First-principles data

crystal; space group; method; result; measured
monoclinic CeVO4; C2/m; HSE06 hybrid DFT; theoretical minimum direct band gap 0.99 eV; CeVO4 (I41/amd): band gap 1.8 eV (powder, diffuse reflectance)
Rb2CaNiF6; Fm-3m; HSE06 hybrid DFT; theoretical minimum direct band gap 6.67 eV; -
rhombohedral RbTl2InCl6; R-3; r2SCAN+rVV10; "theoretical minimum direct band gap 4.26 eV; bandgap calculated with spin–orbit coupling (SOC) 4.06 eV"; -
Lu2PuO6; Immm; HSE06 hybrid DFT; theoretical minimum direct band gap 1.85 eV; -
orthorhombic LiGaSe2; -; vdW-DF-cx; theoretical minimum direct band gap 2.10 eV; band gap 3.66 eV (at 80 K, from the optical absorption edge, on a single crystal)
tetragonal Cs2IBr7; I4/mmm; HSE06 hybrid DFT; "theoretical minimum direct band gap 2.31 eV; bandgap calculated with spin–orbit coupling (SOC) 2.14 eV; theoretical direct gap Eg,dir with spin-orbit coupling included 2.14 eV"; -
triclinic MgTiSiO5; P1; HSE06 hybrid DFT; "theoretical minimum direct band gap 4.64 eV; bandgap calculated with spin–orbit coupling (SOC) 4.58 eV"; -
MnIn(BO3)2; P-1; HSE06 hybrid DFT; theoretical minimum direct band gap 3.25 eV; -